DFT results

compound	space group	case	observed	theory	remark	result
Rb₆At₂Cl₃	#12	-	-	r²SCAN+rVV10	-	electron population outside the atomic regions per formula unit 0.45
La2Pt3Zn4In	P-4m2	-	-	DFT-r2SCAN	-	enthalpy of formation -0.79 eV atom⁻¹
ordered In₀.₈₇₅Ga₀.₁₂₅P	#216	H interstitial	-	r²SCAN+rVV10 with HSE06 band edges	-	trap level Et − Ev (+1/-1) 1.18 eV; trap depth Ec − Et (+1/-1) 0.23 eV
Ti3CoAl3Si2	P-62m	-	-	DFT-r2SCAN	-	volume magnetization μ0M 0.21 T; spin polarization P at the Fermi energy 24 %
nickel manganese telluride (Ni₃MnTe₈)	#12	-	-	r²SCAN+rVV10	-	nickel 3d density of states at the Fermi energy per eV per nickel atom 0.51; manganese 3d density of states at the Fermi energy per eV per manganese atom 0.42; tellurium 5s density of states at the Fermi energy per eV per tellurium atom 0.022; tellurium 5p density of states at the Fermi energy per eV per tellurium atom 0.44
lead arsenide (Pb₃As₂)	#166	-	-	DFT-r2SCAN	-	root-mean-square Fermi speed ⟨v_F²⟩^(1/2) 6.62 10⁵ m/s; ωp (E ∥ a) 2.47 eV; intraband plasma frequency for b-axis polarisation 2.47 eV; Drude plasma frequency for E ∥ c 2.51 eV
iron nickel boride (Fe₃Ni₃B₂)	#4	-	-	DFT-r2SCAN	-	mean Bader atomic volume of iron 9.9 Å³; mean Bader atomic volume of nickel 10.6 Å³; mean Bader atomic volume of boron 7.8 Å³
SiSe₂	#14	for T = 300 K	-	r²SCAN+rVV10	-	force from third-order IFCs as % of that from second-order IFCs at classical thermal displacements 16; percent of heat-carrying phonon scattering due to four-phonon processes 13; coherence contribution to lattice thermal conductivity in percent 10
Ca-Pt-In compound Ca₂PtIn	#123	-	-	PET-MAD-S 1.6 (machine-learned potential)	without LO-TO splitting	highest-frequency Γ mode without LO–TO splitting 230 1/cm
Y₂GeO₅	#15	-	volume = 14.09 Å³/atom (300 K, diffraction)	DFT-HSE06	-	volume 14.2 Å³ per atom
strontium lead titanium oxide (Sr₂PbTiO₆)	#14	-	-	DFT-r2SCAN	-	enthalpy of formation -2.66 eV atom⁻¹
Ir-Mn-Ga compound Ir₂MnGa	#225	-	-	DFT-r2SCAN	-	density of electronic states at εF 0.43 per eV per atom